Calculated properties

Formula & Symmetry & lab value & Functional & Volume [Å³/atom] \\
\hline
Ni₇Ta₃ & C2/m & - & r2SCAN+rVV10 & 12.4 \\
C₁₀H₆Br₂O₂ & P2₁/c & - & r2SCAN+rVV10 & 12.0 \\
Mg2CdZnSe4 & Pmm2 & - & DFT-LDA & 25.3 \\
Ga₃AgBa & I4̄m2 & - & r2SCAN+rVV10 & 22.4 \\
TaGe & I41/amd & - & mBEEF & 16.0 \\
InAuSe₂ & R3̄m & - & r²SCAN & 22.2 \\
YOBr & P4/nmm & - & GGA-PBEsol & 20.3 \\
orthorhombic AlYO₃ & - & AlYO3 (P63/mmc): volume = 12.34 Å³/atom (diffraction) & HSE & 10.1 \\